First-principles data

Task: estimate the MS-PBEl result for Mo2AlRh (Cmmm, #65).
Answer: volume 14.8 Å³/atom

Q: What does r2SCAN meta-GGA give for BaCuZn2 (R-3m, #166)?
A: The volume is 23.4 Å³/atom.

Q: What does r²SCAN+U give for a random alloy of Ni2Si0.5Fe0.5O4 (Fd-3m)?
A: The volume is 9.7 Å³/atom.

Task: estimate the r2SCAN meta-GGA result for BeTi4O9 (C2/c, #15).
Answer: volume 10.1 Å³/atom

Q: What does r2SCAN meta-GGA give for CuAl2-type Ta2Ni (I4/mcm)?
A: The volume is 15.5 Å³/atom.
Experiment gives it a volume of 15.69 Å³/atom (diffraction).

Task: estimate the MACE-MPA-0 (machine-learned potential) result for PtGe3S4 (Pmmm).
Answer: volume 19.1 Å³/atom

Task: estimate the BEEF-vdW result for NbZn2Ga (P4/mmm).
Answer: volume 15.6 Å³/atom

Q: What does r2SCAN meta-GGA give for Rh4Zn3Ge (P4/mmm, #123)?
A: The volume is 13.3 Å³/atom.

Task: estimate the GGA-PBEsol result for V3NiO8 (Cm).
Answer: volume 11.0 Å³/atom

Q: What does r²SCAN+rVV10 give for ordered Hg0.75Zn0.25Se (I-42m, #121)?
A: The volume is 27.2 Å³/atom.

Task: estimate the GGA-PBE result for Pb2V2O5(SeO3)2 (P-1, #2).
Answer: volume 14.9 Å³/atom
As measured, it has a volume of 14.04 Å³/atom (293 K, diffraction).

Q: What does r²SCAN+D4 give for BaAgO2 (P4/mmm, #123)?
A: The volume is 16.6 Å³/atom.

Task: estimate the PET-MAD-S 1.6 (machine-learned potential) result for FrRb2TaO4 (I-42m, #121) (under biaxial strain of +2% in the (001) plane).
Answer: volume 24.3 Å³/atom

Q: What does rev-vdW-DF2 give for Eu3S4 (I-43d, #220)?
A: The volume is 21.9 Å³/atom.
When it is measured, the volume is 22.14 Å³/atom (diffraction).

Task: estimate the HSE06 hybrid DFT result for PbTa2O6 (C2/c).
Answer: volume 13.2 Å³/atom

Task: estimate the r2SCAN meta-GGA result for ordered SrBiCuS2Te0.5Se0.5 (Amm2, #38).
Answer: volume 25.4 Å³/atom

Task: estimate the r²SCAN+rVV10 result for ZrNbSe3Te (Pm, #6).
Answer: volume 24.8 Å³/atom

Q: What does vdW-DF-cx give for EuZnGeS4 (Fddd, #70)?
A: The volume is 21.8 Å³/atom.
Experiment gives it a volume of 23.04 Å³/atom (296 K, diffraction).

Task: estimate the r2SCAN meta-GGA result for Ta2V2AuC3 (P63/mmc).
Answer: volume 11.9 Å³/atom

Q: What does GGA-PBEsol give for Co3Ru3Ni2Cu6 (Amm2, #38)?
A: The volume is 11.5 Å³/atom.

Q: What does GGA-PBEsol give for Au5SbS4 (P-1, #2)?
A: The volume is 21.1 Å³/atom.

Q: What does SCAN give for NaTaN2 (R-3m, #166)?
A: The volume is 11.8 Å³/atom.

Q: What does r2SCAN meta-GGA give for BiRh(SeO3)3 (P212121, #19)?
A: The volume is 15.0 Å³/atom.

Task: estimate the r2SCAN meta-GGA result for CsCl-type ScMg.
Answer: volume 23.2 Å³/atom

Q: What does r²SCAN+U give for CrVF6 (R-3, #148)?
A: The volume is 12.0 Å³/atom.

Task: estimate the r2SCAN meta-GGA result for Li2CaCdCl6 (R3, #146).
Answer: volume 22.6 Å³/atom

Task: estimate the r²SCAN+rVV10 result for La3GaTe2 (Fddd, #70).
Answer: volume 33.2 Å³/atom

Q: What does GGA-PBEsol give for CaSc2O4 (Fd-3m)?
A: The volume is 13.1 Å³/atom.
Measurements on CaSc2O4 (Pnma) find a volume of 12.20 Å³/atom (diffraction).

Task: estimate the HSE06 hybrid DFT result for ordered Ag2Al0.5Ga0.5 (Pmc21, #26).
Answer: volume 17.0 Å³/atom

Task: estimate the r²SCAN+SOC result for Hf3InB (Pm-3m, #221).
Answer: volume 19.2 Å³/atom

Task: estimate the DFT-LDA result for Sn3As2Se3S3 (P1).
Answer: volume 25.0 Å³/atom

Q: What does PET-MAD-S 1.6+D3(BJ) (machine-learned potential) give for Rb2Al2BiAsH2 (Pm, #6) (uniaxial strain ε = -2.4% along [010])?
A: The volume is 25.1 Å³/atom.